formula	space group	case	functional	result	measured
TaAlO₄	I4₁md	-	r2SCAN	lowest optical phonon frequency at Γ (imaginary shown as negative) 107.2 cm-1; lattice thermal conductivity in the c direction at 300 K 10.62 W/m-K	TaAlO4 (C2/m): thermal conductivity 3.9 W/(m K) (polycrystal, 94.5% dense, 298 K, laser flash with DSC heat capacity)
Hf₅CN₄	I4/m	at a pressure of 6 GPa	PBEsol	lowest optical phonon frequency at Γ (imaginary shown as negative) 129.8 cm-1	-
CaBaS₂O₈	R-3	-	r2SCAN+D4	lowest optical phonon frequency at Γ (imaginary shown as negative) 91.75 cm-1; average ε_∞ 2.639; mean long-wavelength refractive index 1.625; birefringence (n_e − n_o) -0.024	-
Ca2Mg3Zn	R-3m	-	AM05	lowest optical phonon frequency at Γ (imaginary shown as negative) 83.81 cm-1	-
Na₂S	P4₂/mnm	-	PBEsol	lowest optical phonon frequency at Γ (imaginary shown as negative) -45.40 cm-1	-
Mg₃Hg₃S₅Te	P3m1	with the lattice vectors of Cd₃Mg₃S₅Te	PBEsol	lowest optical phonon frequency at Γ (imaginary shown as negative) 10.33 cm-1	-
BiSnPd₄	F-43m	with the lattice vectors of Ag₄SnBi	r2SCAN	lowest optical phonon frequency at Γ (imaginary shown as negative) -79.06 cm-1	-
Ru₂ZrHfAs₂	P-4m2	-	r2SCAN	lowest optical phonon frequency at Γ (imaginary shown as negative) 76.92 cm-1	-
IrSnNaH₆	P3m1	-	r2SCAN	lowest optical phonon frequency at Γ (imaginary shown as negative) -98.75 cm-1; average ε_∞ 5.937; mean long-wavelength refractive index 2.437	-
CdBaTe₂	I-4m2	-	r2SCAN	lowest optical phonon frequency at Γ (imaginary shown as negative) 50.89 cm-1	-
NbAlO₄	P2/c	+1% biaxial strain parallel to (100)	PBEsol	lowest optical phonon frequency at Γ (imaginary shown as negative) 148.8 cm-1; average ε_∞ 5.050; mean long-wavelength refractive index 2.247	-
ReHfSe₂Te₂	P-6m2	-	rVV10	lowest optical phonon frequency at Γ (imaginary shown as negative) 16.71 cm-1	-